formula & space group & case & method & result & experiment \\
\hline
tetragonal TiInN$_2$ & P4/mmm, #123 & 1 + 1 superlattice & DFT-PBEsol & energy of formation -0.5 eV/atom & - \\
CdHgZnTe3 & Cm & - & GLLB-SC & hole mass (harmonic mean over directions) 0.113 m_e & - \\
NaGeSbO5 & C2/c & - & DFT-r2SCAN & shear modulus 53 GPa; Young's modulus 137 GPa & - \\
orthorhombic LiFe$_6$PdN$_2$ & Immm, #71 & - & DFT-r2SCAN & largest atomic moment 3.05 μB; magnetisation 1.76 T; size of the spin polarisation at Fermi level 39 %; lead of parallel spins over the best other order 88.8 meV per magnetic atom & - \\
rhombohedral KWF$_7$ & R3, #146 & - & DFT-r2SCAN & net moment 0.0 μB/atom & - \\
orthorhombic LaTeBr & Pnma, #62 & - & a learned potential, quasi-harmonic to first order, on a structure that the potential relaxed and DFT didn't & thermal expansion along c at 300 K by a learned potential 14.6 10⁻⁶/K & - \\
hexagonal Mo$_2$CoBe$_3$ & P6$_3$/mmc, #194 & - & PBEsol+DMFT at 600 K with a fixed double counting & magnetic ions' share of the states at the poorer edge of the gap by DMFT, taken as 0 if there is no gap or a wide band sets it 0.0 % & - \\
cubic Cs$_3$CoI$_5$ & Fm$\bar{3}$m, #225 & - & DFT-PBE & volume 60 Å³/atom & Cs3CoI5 (Pnma): volume 47.30 Å³/atom (diffraction) \\